Simulation summary

Within HSE06, Ba2(C2HO4)2(C2O4)·2H2O (P21/c) is found to have a theoretical band gap of 4.57 eV. CaHf(BO3)2 (R-3) was studied in r2SCAN, where its theoretical band gap equals 5.71 eV. Within GLLB-SC, YAB (YAl3B4O12) (R32) is found to have a theoretical band gap of 9.55 eV. When it is measured, the optical gap is 7.29 eV (vacuum-ultraviolet transmission cutoff). Hf2CN4 (P-3m1) was studied in DD-PBE0, where its theoretical band gap equals 3.58 eV. Eu2ZnVO2S2 (P3m1) was studied in r2SCAN, where its theoretical band gap equals 0.00 eV. InAlNbSe5 (P-1) was studied in r²SCAN+rVV10, where its theoretical band gap equals 0.22 eV. Within r2SCAN, CaAgGe (Pnma) is found to have a theoretical band gap of 0.00 eV. Within r²SCAN+rVV10, C15H17BrO3S (P-1) is found to have a theoretical band gap of 3.54 eV. A randomly substituted solid solution of Zn0.375Mg0.625GeP2 (I-42d) was studied in HSE06, where its theoretical band gap equals 2.09 eV. Within HSE06, Cs2VF4 (I4/mmm) is found to have a theoretical band gap of 3.66 eV. Mg2ZnSb2 (P3m1) was studied in HSE06 (remark: doubtful), where its theoretical band gap equals 0.37 eV. Zr2I5Br (Amm2) (on the lattice of Zr2I5Cl) was studied in HSE06+D3(BJ) (remark: doubtful: a control may not isolate what it is meant to, or may not be quite as described), where its theoretical band gap equals 0.57 eV.